[r²SCAN+rVV10] hexagonal yttrium monoaluminate: density = 4.66 g cm⁻³, energy of cohesion = 6.90 eV per atom; vs experiment: YAlO3 (perovskite, Pnma): density = 5.37 g/cm³ (single crystal)
[r²SCAN+rVV10] KCoO2 (space group Cmcm): calculated E_g^dir = 1.17 eV
[GGA-PBEsol] MgRu (space group No. 187): lowest zone-center optical phonon frequency (negative if imaginary) = 156.8 1/cm
[r²SCAN+rVV10] Cs3Au2Br (space group P4/mmm): density = 6.43 g cm⁻³, ΔE vs. competing phases = 5 meV atom⁻¹, energy of cohesion = 2.80 eV per atom
[r²SCAN] ordered PtSe0.25S0.75 (space group No. 121): calculated band gap E_g = 0.65 eV
[GGA-PBEsol] HfNRu (space group No. 156): compression modulus = 221 GPa
[PET-MAD-S 1.6 (machine-learned potential)] ScInAl2N4 (space group R3m): lowest zone-center optical phonon frequency (negative if imaginary) = 132.9 1/cm
[rev-vdW-DF2] CdI2-type germanium(II) iodide (space group No. 164), Ga atom occupying a Ge lattice site (GaGe), sublattice concentration 1/9: calculated largest energy gap near the Fermi level = 1.235 eV, calculated HOMO-LUMO gap = 0.000 eV; vs experiment: undoped GeI2 (P-3m1): band gap = 2.59 eV (optical measurement)
[GW (G₀W₀@PBEsol)] B2NP (space group No. 115): calculated band gap E_g = 1.33 eV
[r²SCAN] S2ScSeTb (space group No. 63) (remark: 4f moments left out): magnetization M = 0.00 μB/atom
[LDA] SC16 gallium(III) arsenide, (110) slab, d_slab = 7.3 Å: average nearest-neighbour interatomic distance = 2.439 angstrom, film thickness (nucleus to nucleus) = 7.011 angstrom, smallest interatomic separation = 2.381 angstrom
[r²SCAN] Cs4Mg3F10 (space group I4/mmm): density = 4.78 g cm⁻³, ΔE vs. competing phases = 36 meV atom⁻¹, energy of cohesion = 4.39 eV per atom
[GGA-PBE] epsilon-Ag3Sn, (100) slab, d_slab = 9.8 Å: average nearest-neighbour interatomic distance = 2.966 angstrom, film thickness (nucleus to nucleus) = 7.415 angstrom, smallest interatomic separation = 2.945 angstrom
[r²SCAN+rVV10, averaged at 300 K] CrSe3Si (space group No. 148): average hole effective mass = 0.76 m₀
[r²SCAN+rVV10] ordered Cs0.5Na0.5Br (space group No. 123): density = 3.48 g cm⁻³, ΔE vs. competing phases = 96 meV atom⁻¹, energy of cohesion = 3.05 eV per atom
[PET-MAD-S 1.6 (machine-learned potential)] Al5CuMoW (space group No. 123), neutral Al-on-W antisite (AlW), 32-atom cell, μ_i = μ_i(pure element): defect formation energy = 1.00 eV
[r²SCAN] Ni3Pt (space group No. 166): maximum on-site magnetic moment = 0.94 μ_B, magnetic polarization J = 0.68 T, absolute spin polarisation at the Fermi level = 71 %, ferromagnetic stabilization energy relative to the lowest competing magnetic order = 28 meV per magnetic atom; vs experiment: Ni0.75Pt0.25 (alloy): saturation moment per atom = 0.44 μB
[r²SCAN] Ru2TaTi (space group No. 123): DOS within ~0.2 eV of E_F = 0.733 states/eV per atom, average Fermi velocity = 3.329 10⁵ m/s, intraband plasma frequency ω_p (isotropic average) = 4.484 eV, ω_p (basal plane) = 4.482 eV, Drude plasma frequency for light polarized along c = 4.487 eV, orientation-averaged ρλ product = 10.78 10⁻¹⁶ Ω m²
[GGA-PBEsol] pyrite-type RhSe2 (space group Pa-3): minimum eigenvalue of the electron-phonon resistivity tensor ρ_e-ph at room temperature = 58.97 μΩ-cm, ρ_max/ρ_min over crystal directions = 1.00, resistivity due to phonon scattering at 77 K, calculated with Ziman's formula = 10.29 μΩ-cm, temperature coefficient of the phonon-limited resistivity at room temperature = 0.36 % per K, Drude transport lifetime τ_tr at room temperature = 4.9 fs, unscreened plasma energy ħω_p calculated with the PBEsol functional = 4.10 eV
[r²SCAN] MgPd2Tl2Pb (space group R3m): enthalpy of formation = -0.25 eV per atom
[r²SCAN] FeO3V (space group No. 33): maximum on-site magnetic moment = 3.55 μ_B, magnetic polarization J = 0.00 T, ferromagnetic stabilization energy relative to the lowest competing magnetic order = -145 meV per magnetic atom; vs experiment: FeO3V (phase not stated): saturation moment per atom = 0.03 μB (4.2 K, at 11 kG, weak net moment, vibrating coil magnetometer)
[anisotropic Eliashberg theory in PBEsol] hafnium mononitride (HfN) (space group No. 194): critical temperature within the anisotropic Migdal–Eliashberg formalism = 0.2 K; vs experiment: HfN (Fm-3m): superconducting temperature = 6.2 K
[LDA] magnesium metagermanate ilmenite, under 12 GPa pressure: electron band mass = 0.38 m₀
[GGA-PBEsol] Mo3Ag (space group Cmmm): DOS within ~0.2 eV of E_F = 0.660 states/eV per atom, average Fermi velocity = 5.898 10⁵ m/s, VRH shear modulus G = 50.59 GPa, isotropic Young's modulus in the Voigt–Reuss–Hill (VRH) scheme = 141.1 GPa, intraband plasma frequency ω_p (isotropic average) = 6.685 eV, orientation-averaged ρλ product = 7.640 10⁻¹⁶ Ω m²
[PET-OMat-S (machine-learned potential)] SnGeC3 (space group Cm): mean atomic volume = 12.4 Å^3/atom
[r²SCAN+D4] Cl4H4NP (space group No. 4): calculated E_g^dir = 3.99 eV
[r²SCAN] Zr2I3Br3 (space group P-62m): density = 4.31 g cm⁻³, ΔE vs. competing phases = 4 meV atom⁻¹, energy of cohesion = 3.76 eV per atom
[r²SCAN] B5Ir2PtW2 (space group No. 44): G = 164 GPa, Young's modulus = 418 GPa
[r²SCAN] In2Pd3Zn (space group No. 123): enthalpy of formation = -0.56 eV per atom
[r²SCAN] Ti2Al3 (space group P4/m): enthalpy of formation = -0.46 eV per atom
[HSE06@PBE] monocalcium silicate (CaSiO3) (space group No. 167), at the lattice parameters of CaCO3: calculated band gap E_g = 5.56 eV
[r²SCAN+D4] HgNbO3 (space group No. 162): density = 6.26 g cm⁻³, ΔE vs. competing phases = 84 meV atom⁻¹